{"compound": "monoclinic C₆H₁₂ClCuNO₅", "space_group": "Cc, No. 9", "method": "HSE06", "maximum absolute local magnetic moment on Cu (atomic-sphere integration) [μ_B]": 0.73}
{"compound": "rhombohedral La₇MnCl₁₂", "space_group": "R3̄, No. 148", "method": "HSE06", "maximum absolute local magnetic moment on Mn (atomic-sphere integration) [μ_B]": 1.04, "maximum absolute local magnetic moment on La (atomic-sphere integration) [μ_B]": 0.15}
{"compound": "trigonal LiSrUBr₆", "space_group": "P3̄1c, No. 163", "method": "HSE06", "maximum absolute local magnetic moment on U (atomic-sphere integration) [μ_B]": 2.79}
{"compound": "Ca2CoVO6", "space_group": "P21/m", "method": "HSE06", "maximum absolute local magnetic moment on Co (atomic-sphere integration) [μ_B]": 3.01}
{"compound": "triclinic NiW₃(PO₄)₆", "space_group": "P1, No. 1", "method": "HSE06", "maximum absolute local magnetic moment on Ni (atomic-sphere integration) [μ_B]": 1.76, "maximum absolute local magnetic moment on W (atomic-sphere integration) [μ_B]": 0.43}
{"compound": "SrSc(PO4)2", "space_group": "C2/m", "method": "HSE06", "maximum absolute local magnetic moment on O (atomic-sphere integration) [μ_B]": 0.26}
{"compound": "monoclinic MnAl₂I₆Br₂", "space_group": "C2/m, No. 12", "method": "HSE06", "maximum absolute local magnetic moment on Mn (atomic-sphere integration) [μ_B]": 4.62}
{"compound": "monoclinic LiAl₂Br₈", "space_group": "C2/m, No. 12", "method": "HSE06", "maximum absolute local magnetic moment on Br (atomic-sphere integration) [μ_B]": 0.17}
{"compound": "monoclinic Sr₂BiFeO₆", "space_group": "P2₁/c, No. 14", "method": "HSE06", "maximum absolute local magnetic moment on Fe (atomic-sphere integration) [μ_B]": 4.00}
{"compound": "cubic SmMn₇O₁₂", "space_group": "Im3̄, No. 204", "method": "HSE06", "remark": "4f moments left out", "maximum absolute local magnetic moment on Mn (atomic-sphere integration) [μ_B]": 3.51, "lab value": "SmMn7O12 (monoclinic quadruple perovskite I2/m, C2/m): ordered moment 3.45 μB (for Mn, 1.5 K, neutron powder diffraction)"}
{"compound": "trigonal TlCoAsCl₆", "space_group": "P312, No. 149", "method": "HSE06", "maximum absolute local magnetic moment on Co (atomic-sphere integration) [μ_B]": 2.69}
{"compound": "tetragonal BaSr₂Fe₂O₆", "space_group": "I4/mmm, No. 139", "method": "HSE06", "maximum absolute local magnetic moment on Fe (atomic-sphere integration) [μ_B]": 3.76, "maximum absolute local magnetic moment on O (atomic-sphere integration) [μ_B]": 0.21}
{"compound": "triclinic RbTlCuBr₆", "space_group": "P1, No. 1", "method": "HSE06", "maximum absolute local magnetic moment on Cu (atomic-sphere integration) [μ_B]": 0.57}
{"compound": "LiSrFeF6", "space_group": "P21/c", "method": "HSE06", "maximum absolute local magnetic moment on Fe (atomic-sphere integration) [μ_B]": 4.09, "maximum absolute local magnetic moment on F (atomic-sphere integration) [μ_B]": 0.10}
{"compound": "Na2TlTiCl6", "space_group": "P1", "method": "HSE06", "maximum absolute local magnetic moment on Ti (atomic-sphere integration) [μ_B]": 0.83}
{"compound": "BiNiO3", "space_group": "R-3", "method": "HSE06", "maximum absolute local magnetic moment on Ni (atomic-sphere integration) [μ_B]": 1.67, "maximum absolute local magnetic moment on O (atomic-sphere integration) [μ_B]": 0.19, "lab value": "BiNiO3 (P-1): ordered moment 1.76 μB (for Ni, 5 K, neutron powder diffraction)"}
{"compound": "tetragonal perovskite KMnF₃", "space_group": "I4/mcm, No. 140", "method": "HSE06", "maximum absolute local magnetic moment on Mn (atomic-sphere integration) [μ_B]": 4.25, "lab value": "KMnF3 (Pnma): ordered moment 4.8 μB (for Mn, 10 K, neutron powder diffraction)"}
{"compound": "monoclinic KTl₂WCl₈", "space_group": "P2/m, No. 10", "method": "HSE06", "maximum absolute local magnetic moment on W (atomic-sphere integration) [μ_B]": 0.62}
{"compound": "Sr2FeO3F", "space_group": "P4/nmm", "method": "HSE06", "maximum absolute local magnetic moment on Fe (atomic-sphere integration) [μ_B]": 3.83, "maximum absolute local magnetic moment on O (atomic-sphere integration) [μ_B]": 0.18}
{"compound": "monoclinic FeBrO₂", "space_group": "P2/c, No. 13", "method": "HSE06", "maximum absolute local magnetic moment on Fe (atomic-sphere integration) [μ_B]": 4.07}
{"compound": "ZnRhTeO6", "space_group": "P-31c", "method": "HSE06", "maximum absolute local magnetic moment on Rh (atomic-sphere integration) [μ_B]": 0.57}
{"compound": "monoclinic Na₂SrHgF₈", "space_group": "P2/m, No. 10", "method": "HSE06", "maximum absolute local magnetic moment on Hg (atomic-sphere integration) [μ_B]": 0.54, "maximum absolute local magnetic moment on F (atomic-sphere integration) [μ_B]": 0.25}
{"compound": "Ca2NiTeO6", "space_group": "P21/c", "method": "HSE06", "maximum absolute local magnetic moment on Ni (atomic-sphere integration) [μ_B]": 1.73}
{"compound": "cubic SrEuNiWO₆", "space_group": "F4̄3m, No. 216", "method": "HSE06", "maximum absolute local magnetic moment on Eu (atomic-sphere integration) [μ_B]": 6.86, "maximum absolute local magnetic moment on Ni (atomic-sphere integration) [μ_B]": 1.72}